{"formula": "alpha-CaF2", "case": "-1.5% biaxial strain parallel to (001), zero out-of-plane strain", "xc": "TPSS", "electron effective mass [electron masses]": 0.56}
{"formula": "cubic GaAs", "case": "uniaxially strained by +2.4% along [110], zero transverse strain", "xc": "DFT-PBEsol", "remark": "without LO-TO splitting", "highest zone-center phonon [cm⁻¹]": 259, "expt.": "unstrained GaAs (F-43m): highest zone-centre phonon = 269 cm⁻¹ (far-infrared ellipsometry)"}
{"formula": "Fe2Cr3O8", "sg": "C2/m", "xc": "DFT-HSE06", "magnetic moment [μB per atom]": 0.2}
{"formula": "KLaHfTiO6", "sg": "Pm", "case": "(1,1) superlattice", "xc": "DFT-PBEsol", "formation energy [eV per atom]": -3.3}
{"formula": "AlB2-type ScB2", "xc": "DFT-PBE", "volume [Å³ per atom]": 10, "expt.": "volume = 10.08 Å³/atom (diffraction)"}
{"formula": "SrTa2N4", "sg": "Cmcm", "xc": "DFT-r2SCAN", "density [g/cm³]": 9.57, "energy above competing phases [meV/atom]": 3, "cohesive energy [eV/atom]": 6.57}
{"formula": "ordered CuIn0.5Al0.5S2", "sg": "I-4", "xc": "DFT-PBE", "calculated smallest direct gap [eV]": 0.702}
{"formula": "CsBr2Cl", "sg": "Pmc2_1", "case": "gap: HSE06, wavelength: 589, thickness: 500", "xc": "r2SCAN with spin-orbit coupling, by independent particles and with the shift to HSE06's gap, where absorption reaches 1 per μm", "photon energy at which absorption reaches 1 per μm with spin-orbit coupling [eV]": 3.29}